DFT results

r2SCAN+rVV10 predicts that CrMoSe2S2 [P-6m2, #187] has a volume of 19.0 Å^3/atom. r2SCAN+D3(BJ) gives Pt5S3Se5Te2 [P3m1, #156] (pressurized to 4 GPa) a volume of 19.3 Å^3/atom. r2SCAN+rVV10 predicts that TaNb2Se5 [P1, #1] has a volume of 20.5 Å^3/atom. HSE06 gives Hg3Zn2Te5 [I-4m2] a volume of 32.7 Å^3/atom. r2SCAN+rVV10 predicts that a random alloy of Hf0.9Zr0.1Se3 [P21/m] has a volume of 23.7 Å^3/atom. r2SCAN gives Ta6AlGe [Pm-3, #200] a volume of 17.2 Å^3/atom. MACE-MPA-0 (machine-learned potential) gives TaNbN2 [P-3m1] a volume of 10.9 Å^3/atom. MS1 predicts that RuGa2 [Fddd, #70] has a volume of 13.9 Å^3/atom. r2SCAN gives Rh4TcO8 [R-3m] a volume of 11.8 Å^3/atom. r2SCAN+rVV10 predicts that VSe5 [P-1, #2] has a volume of 24.6 Å^3/atom. r2SCAN predicts that BaCrNiAs2 [I-4m2, #119] has a volume of 21.1 Å^3/atom. r2SCAN gives Na3Sr2NpO6 [C2/m, #12] a volume of 15.2 Å^3/atom. r2SCAN predicts that Sr2MnPt3Si4 [P-4m2] has a volume of 18.4 Å^3/atom. BEEF-vdW predicts that Ir5Rh3 [P4/mmm, #123] has a volume of 14.5 Å^3/atom. HSE06 gives LaScOTe2 [P4/nmm, #129] a volume of 26.2 Å^3/atom. LDA gives Ca2YAgSe4 [P2/m, #10] a volume of 23.3 Å^3/atom. r2SCAN+rVV10 predicts that Eu4As2O [I4/mmm, #139] has a volume of 25.1 Å^3/atom. Measurements on it find a volume of 26.57 Å³/atom (diffraction). r2SCAN+rVV10 predicts that W3Se2Te4 [P-6m2] (-1% biaxial strain in the (0001) plane) has a volume of 24.4 Å^3/atom. PET-OMat-S (machine-learned potential) gives NiCu2 [P-3m1, #164] a volume of 11.3 Å^3/atom. PBEsol predicts that Cu2SiSe3 [Imm2, #44] has a volume of 20.3 Å^3/atom. AM05 gives YBO2Se [Cmc21, #36] (+1.2% [010] uniaxial strain) a volume of 19.4 Å^3/atom. r2SCAN predicts that NaAg2Be2F7 [R32, #155] has a volume of 12.4 Å^3/atom. r2SCAN+U predicts that BaZnVF7 [P21/c, #14] has a volume of 13.2 Å^3/atom. HSE06 gives K2SCl4Br2 [I4/mmm, #139] a volume of 28.3 Å^3/atom. r2SCAN+rVV10 gives K2HfO3 [Immm] a volume of 14.8 Å^3/atom. r2SCAN gives NaAuS2 [P21/c] a volume of 21.3 Å^3/atom. r2SCAN gives K8(H6TeO6)(P8O24)·2H2O [P-1] a volume of 13.4 Å^3/atom. Experiment gives K8(H6TeO6)(P8O24)·2H2O (P-1) a volume of 13.42 Å³/atom (diffraction). r2SCAN predicts that RuCu48Sn15 [Fmm2, #42] has a volume of 13.9 Å^3/atom. r2SCAN+U+rVV10 predicts that CsTl2MnBr6 [P21/c] has a volume of 34.4 Å^3/atom. r2SCAN predicts that VCr3Al2 [P4mm, #99] has a volume of 13.7 Å^3/atom. r2SCAN predicts that In4PAsSb2 [C2, #5] has a volume of 30.9 Å^3/atom. r2SCAN+rVV10 predicts that SrSnS3 [Pnma, #62] has a volume of 22.6 Å^3/atom.